First-principles data

formula  space group  case  experimental value  theory  electronic heat capacity coefficient γ [mJ/(mol K²)]
ZnFe₆Si  P-6m2, hexagonal  -  -  PBEsol+DMFT  149.60
NiPt3  Pmmm  on the lattice of NiCu3  -  PBEsol+DMFT  11.964
H-phase AlTi₂C  -  -  Sommerfeld coefficient 4.6 mJ/(mol K²) (MAX phase, low-temperature heat capacity)  PBEsol+DMFT  3.312
MoNb₂Ge₆ (001)  C222, orthorhombic  6.7 Å slab  -  PBEsol+DMFT  17.757
cobalt monogermanide (001) (CoGe)  Pnma, orthorhombic  12.1 Å slab  -  PBEsol+DMFT  4.890
CoIrSc₂ (110)  Fm-3m, cubic  6.7 Å slab  -  PBEsol+DMFT  14.804
NdNiO2  P4/mmm  -  -  PBEsol+DMFT  22.072
TiVS4  P2/m  -  -  PBEsol+DMFT  16.266
DyCo2Si2  I4/mmm  (100) surface, 3.8 Å film  -  PBEsol+DMFT  18.340
BaIrNiAg  R3m  -  -  PBEsol+DMFT  10.000
Pb₅Co₁₁  Pm-3m, cubic  -  -  PBEsol+DMFT  72.19
TaNi  Pmma  -  -  PBEsol+DMFT  6.676
Ni₃In₂As  R-3m, rhombohedral  fixed Mg₂Ni₃As cell  -  PBEsol+DMFT  6.300
Fe₂CaC₂  I4/mmm, tetragonal  under 2 GPa pressure  -  PBEsol+DMFT  6.395
RhIr₂Mg₆  -  (0001)-cut slab, thickness ≈ 8 Å, indices referred to the ordered cell, In substituted for the outermost Mg  -  PBEsol+DMFT  7.407
TaSn₂VTe₅Se₃  Pm, monoclinic  -  -  PBEsol+DMFT  16.97
nickel monosilicide (NiSi)  Pmmn, orthorhombic  -  NiSi (Pnma): Sommerfeld coefficient 1.73 mJ/(mol K²)  PBEsol+DMFT  1.338
Ni₂Fe₂ZrHf₁₁  Amm2, orthorhombic  -  -  PBEsol+DMFT  46.37
MnP-type vanadium monosulfide (VS)  -  -  -  PBEsol+DMFT  7.314
ScZrRuIr  F-43m  -  -  PBEsol+DMFT  2.984
Zn₈NbHf₃  P3m1, trigonal  -  -  PBEsol+DMFT  33.18
CoV₂Si₂  Immm, orthorhombic  -  -  PBEsol+DMFT  12.325
HfMoB4  Immm  -  -  PBEsol+DMFT  3.816
Mn₃GeC  I4/mcm, tetragonal  -  -  PBEsol+DMFT  63.25
NiAs-type niobium monosulfide (NbS)  P6₃/mmc, hexagonal  under 7.5 GPa pressure  -  PBEsol+DMFT  3.494
Cu₄AgPt₂Ru  R-3m, rhombohedral  -  -  PBEsol+DMFT  32.496
Co₂LaSi₂  Fmmm, orthorhombic  -  -  PBEsol+DMFT  9.110
CuFe₂Cr  I4/mmm, tetragonal  -  -  PBEsol+DMFT  40.64
InCuPtTi  F-43m, cubic  fixed TiNiCuIn cell  -  PBEsol+DMFT  4.208
VW4S6Se4  P3m1  -  -  PBEsol+DMFT  22.83
NbWVS₆  Cm, monoclinic  -  -  PBEsol+DMFT  10.485
MoPt₃Se₂Te₆  P3m1, trigonal  -  -  PBEsol+DMFT  11.12